Experiment gives ScAl3 (Pm-3m) a = 4.103 Å (L12 ordered cubic, 300 K). According to HSE06+D3, L12 ScAl3 [Pm-3m] has a unit cell dimension a of 4.021 Å.

According to r2SCAN+rVV10, ZrGa2I4Br2 [C2/m, no. 12] has a Zr–Br nearest-neighbor distance of 2.60 Å, a Zr–I nearest-neighbor distance of 2.87 Å and a Ga–I nearest-neighbor distance of 3.07 Å.

At the DFT-LDA level, C8H18N2Te4 [C2/m] (+0.75% biaxial strain in the (100) plane) shows a computed minimum direct band gap of 1.080 eV.

At the r2SCAN+rVV10 level, HfK2I2Br4 [I4/mmm, no. 139] shows an electron DOS mass mde of 4.3 m₀, an electron effective density of states (Nc) at 300 K of 2.2e+20 cm^-3, an E_CB2 − E_CB1 of 0.00 eV, a hole effective mass of 1.3 m₀, a hole DOS mass mdh of 3.1 m₀ and a valence band effective density of states Nv at 300 K of 1.4e+20 cm^-3.

At the r2SCAN+rVV10 level, Hg2Ge2As3P [C2, no. 5] (at 600 K) (remark: metallic, and in good metals electrons carry most of the heat; the lattice part leaves out scattering by electrons, so may be too high) shows a phonon thermal conductivity along the a axis of 0.57 W/(m·K), a b-axis lattice thermal conductivity of 0.53 W/(m·K) and a phonon thermal conductivity parallel to c of 0.60 W/(m·K).

At the r2SCAN+U+rVV10 level, CoRbSeCl6 [P1, no. 1] shows a ΔE to next VB (same spin) of 0.38 eV.

According to r2SCAN meta-GGA, Ni9CaSr2 [R-3m, no. 166] has a shear modulus of 41.9 GPa, a Young's modulus (Y) of 110 GPa, a Poisson's ratio of 0.32, a theoretical density of 6.86 g/cc, a bulk modulus of 102 GPa and a universal anisotropy index A^U of 0.29.

At the r2SCAN meta-GGA level, YGa on 3C-SiC(110) shows a γ_int of 1.55 J/m^2.

According to r2SCAN meta-GGA, ZnPtVTi [F-43m, no. 216] has a stiffness matrix element C11 of 246 GPa, a stiffness matrix element C12 of 138 GPa and a stiffness matrix element C44 of 132 GPa.

According to r2SCAN meta-GGA, EuPt2S4O16 [C2/m, no. 12] has a μ_0M_s of 0.18 T and an electron spin polarisation at εF of 100 %.

According to r2SCAN with HSE06 band edges, a Zn_Ti center in TiZnF6 [R-3, no. 148] (remark: further charges may be stable) has a 300 K emission peak width (FWHM) for capture of a CBM electron by the -1 charge state of 0.70 eV.

According to r2SCAN+rVV10, OsAg2Cl6 [R-3, no. 148] has a computed minimum direct band gap of 0.40 eV and a computed band gap in the presence of spin-orbit coupling of 0.19 eV.

According to r2SCAN meta-GGA, BaZrSi3O9 [P-6c2] has a dimensionless Fröhlich hole–phonon coupling constant of 7.93 and an averaged LO-phonon energy ELO of 59 meV.

At the r2SCAN with HSE06 band edges level, Si on O's site in Ca3SiO [Imma] (in the growth that favours it most) (remark: further charges may be stable) shows a formation energy for EF in the middle of the band gap of 3.91 eV.

At the r2SCAN+rVV10 level, BiInCa2As [P2_1/m, no. 11] shows a compression modulus of 48 GPa.

According to r2SCAN meta-GGA, Cd substituting for Nb in cubic perovskite BaNbO3 [Pm-3m] (1 in 8) (remark: doubtful) has a ΔE_sub of 2.79 eV.

According to r2SCAN meta-GGA, a (01-18)-oriented surface of Sc3B4C [R-3m, no. 166] has an electron work function of 3.70 eV.

According to r2SCAN meta-GGA, Cu2TeSe [R3m] has a Vzz(Te) of -7.96 ×10²¹ V/m², a quadrupole asymmetry parameter for tellurium of 0.00, a Vzz(Se) of 1.14 ×10²¹ V/m² and a quadrupole asymmetry parameter for selenium of 0.00.

According to r2SCAN+rVV10, InAgI2 [C2/m, no. 12] has an electron DOS mass mde of 0.49 m₀, an electron effective density of states (Nc) at 300 K of 8.5e+18 cm^-3, an E_CB2 − E_CB1 of 0.09 eV, a hole effective mass of 0.51 m₀, a hole DOS mass mdh of 0.50 m₀ and a valence band effective density of states Nv at 300 K of 8.9e+18 cm^-3.

At the DFT (PBEsol) level, Mg2Cd3S4Te [R3m, no. 160] shows a wavenumber of the lowest-lying optical phonon at the Brillouin zone centre (negative if imaginary) of 26.83 1/cm, a direction-averaged lattice contribution to the thermal conductivity at 300 K of 5.936 W/(m·K), a lattice thermal conductivity perpendicular to the c axis at 300 K of 7.334 W/(m·K) and an orientation-averaged phonon thermal conductivity at 300 K for isotopically pure material of 6.112 W/(m·K).

At the HSE06+D3 level, ScHBr2 [P6_3/mmc, no. 194] shows a computed bandgap of 3.50 eV.

According to HSE06 hybrid DFT, RaGa2Sb2O7 [R32] has a computed minimum direct band gap of 4.70 eV, a computed band gap in the presence of spin-orbit coupling of 4.42 eV and a computed lowest direct bandgap including spin-orbit interaction of 4.68 eV.

Experiment gives CrP (MnP type, Pnma) a density of 5.46 g/cm³ (powder, direct density measurement). At the r2SCAN meta-GGA level, CrP [Cmcm, no. 63] shows a unit cell dimension a of 3.002 Å, a lattice parameter b of 7.942 Å, a lattice parameter c of 3.906 Å, a theoretical density of 5.918 g/cc and an average nearest-neighbor distance of 2.240 Å.

At the r2SCAN meta-GGA level, AgPt2Ca3 [Cmmm, no. 65] shows an Im ε_inter at ħω = 0.5 eV of 22, an Im ε_inter at ħω = 0.75 eV of 25, an Im ε_inter at ħω = 1 eV of 31, an Im ε_inter at ħω = 1.25 eV of 34, an Im ε_inter at ħω = 1.5 eV of 30 and an Im ε_inter at ħω = 2 eV of 11.